Compound; Space group; System; Theory; Remark; Result; observed
zincite (ZnO); -; -; PBE; -; calculated direct gap E_g,dir 0.715 eV; band gap = 3.4 eV (wurtzite, 300 K)
LiIn2AlCl6; Imm2; -; r2SCAN+rVV10; -; "D_calc 2.90 g cm⁻³; formation energy with respect to competing phases 52 meV atom⁻¹; atomisation energy per atom 3.39 eV per atom"; -
Mg2LiPd; Fm-3m; -; PBE; -; calculated bandgap 0.00 eV; -
double perovskite Sr2ScOsO6; -; -; r2SCAN; -; "D_calc 6.59 g cm⁻³; formation energy with respect to competing phases -100 meV atom⁻¹; atomisation energy per atom 6.07 eV per atom"; -
Co2(BO3)(CO3); P-1; -; r2SCAN; -; "D_calc 4.47 g cm⁻³; formation energy with respect to competing phases 51 meV atom⁻¹; atomisation energy per atom 5.64 eV per atom; Fermi-level density of states 0.14 per eV per atom"; -
RbLiCl2; P4/nmm; -; r2SCAN+rVV10; -; "D_calc 2.68 g cm⁻³; formation energy with respect to competing phases 3 meV atom⁻¹; atomisation energy per atom 3.47 eV per atom"; -
YAlBN3; P3m1; -; PBE; -; "D_calc 4.079 g cm⁻³; average nearest-neighbor distance ⟨d_NN⟩ 1.817 angstrom; a-axis lattice constant 3.190 angstrom; c 15.58 angstrom; average distance from the Y site to its 4 nearest neighbors 2.163 angstrom"; -
WMoN; R3m; -; PBEsol; -; "basal-plane ρλ 9.385 10⁻¹⁶ Ω m²; c-axis resistivity–mean free path product 12.76 10⁻¹⁶ Ω m²"; -
Sc2MgCdAl2O8; Pm; -; HSE03; -; calculated direct gap E_g,dir 4.508 eV; -
Sn2Ti2SSe7; P3m1; +1.6% uniaxial strain along [11-20]; rev-vdW-DF2; -; "E_strain 1.564 meV atom⁻¹; uniaxial normal stress (compression negative) 1.363 GPa"; -
zincblende GaAs; F-43m; -; PBEsol; -; "directional harmonic mean hole mass ⟨1/m_h*⟩⁻¹ 0.066 mₑ; modulus of rigidity (Hill average) 42.95 GPa; aggregate Young's modulus Y (VRH) 106.8 GPa; elastic stiffness c11 109.1 GPa; elastic stiffness c12 49.45 GPa; elastic stiffness c44 54.82 GPa"; hole mass = 0.5 m_e (averaged), shear modulus = 48.7 GPa, Young's modulus = 120 GPa (zincblende), C11 = 118.77 GPa (zincblende, single crystal, 298 K, adiabatic), C12 = 53.8 GPa (zinc blende, 300 K), C44 = 59.44 GPa (single crystal, 300 K)
MnP-type PtGe; -; -; PBEsol; -; atomic volume 16.2 Å³/atom; volume = 16.14 Å³/atom (diffraction)
SnGeO2; P4/nmm; neutral tin vacancy, 32-atom host supercell, chemical potentials taken from the elemental phases; LDA; -; defect formation enthalpy ΔH_f 2.96 eV; -
tetragonal Mn2Sb; P4/nmm; -; r2SCAN; not the ground state; "a-axis lattice constant 4.040 angstrom; c 6.791 angstrom; D_calc 6.939 g cm⁻³; average nearest-neighbor distance ⟨d_NN⟩ 2.789 angstrom"; a = 4.09, c = 6.57 Å (C38 type), density = 7 g/cm³
ZrO2; P42/nmc; -; PBEsol+U; -; m_e* 0.76 mₑ; -
Lu(SeO3)F; P21/m; -; r2SCAN+rVV10; -; atomic volume 15.7 Å³/atom; -
AgZnF3; Pm-3m; -; r2SCAN; -; "D_calc 6.04 g cm⁻³; formation energy with respect to competing phases 33 meV atom⁻¹; atomisation energy per atom 3.39 eV per atom"; -
double perovskite Ba2YTaO6; Fm-3m; -; the Bethe-Salpeter equation (on r2SCAN's bands); -; "S_1 exciton binding energy (BSE) 0.704 eV; energy offset ΔE of the lowest optically bright exciton from the lowest singlet state 415 meV; total oscillator strength density of the lowest-lying bright exciton 2.86 per nm³; exciton singlet–triplet splitting 118.6 meV"; -
TaMo2; P-3m1; -; LDA; -; "electronic density of states near the Fermi level (within about 0.2 eV) 0.501 states/eV per atom; avg. Fermi velocity v_F 7.576 10⁵ m/s"; -
TiMn2Pt4Ga; Cmmm; -; PBE; -; "maximum local moment m_max 3.51 μB; magnetic polarization J 0.00 T; absolute value of the spin polarization at E_F 0.0 %; magnetic energy difference ΔE = E_other − E_FM (lowest-energy other order) -81 meV per magnetic atom"; -
half-Heusler TiPtGe; F-43m; -; rSCAN; -; formation energy per atom -0.94 eV per atom; -
LuPb2; I4/mmm; -; r2SCAN; -; atomic volume 27.9 Å³/atom; volume = 30.03 Å³/atom (diffraction)
−0.4%-strained heterostructure on GaN with the barrier sequence (AlN)_9(InN)_1, a top contact of NbN and In incorporated in channel plane 5; -; -; PBEsol; planes in order from the GaN; "n_s 16.9 10¹²/cm²; avg. barrier height 1.95 eV; minimum rumpling of a nitride plane 0.57 angstrom; depth of the electron gas 9.77 angstrom; subband spacing 0.889 eV"; -
Ru2CdTe; Fm-3m; -; r2SCAN; -; "D_calc 11.13 g cm⁻³; formation energy with respect to competing phases 585 meV atom⁻¹; atomisation energy per atom 3.68 eV per atom; Fermi-level density of states 0.28 per eV per atom"; -
Ba-doped Al12Ga24N36; -; -; HSE06 with charge correction, and PBE+U band edges corrected to HSE06; -; transition level referenced to the VBM 1.457 eV; -
CsMgCo2O6; P-1; -; r2SCAN; -; atomic volume 14.8 Å³/atom; -
alpha-Li2O; -; at p = 5 GPa; PBEsol; -; "ν_H 0.190; longitudinal wave speed c_L in a polycrystal 9.870 km s⁻¹; v_t (polycrystal) 6.109 km s⁻¹; θ_D from the mean sound velocity 1019 K"; -
BeZnS2; P3m1; +1% axial strain in the [0001] direction; WC; -; atomic volume 16.8 Å³/atom; -
TiTa2Ge2; P4/mbm; without spin polarization; r2SCAN; -; atomic volume 16.2 Å³/atom; -
ZnMoO4; Fd-3m; -; r2SCAN; -; net spin moment 0.00 μB per atom; -
CaBi; Pm-3m; -; r2SCAN; -; net spin moment 0.00 μB per atom; -
ZrMnAs2; I-42d; -; r2SCAN linear response; -; "spin-wave bandwidth (linear response) 31 meV; Curie-Weiss temperature from linear response -276 K; spin-wave speed c from linear-response exchange parameters 13.8 km s⁻¹"; -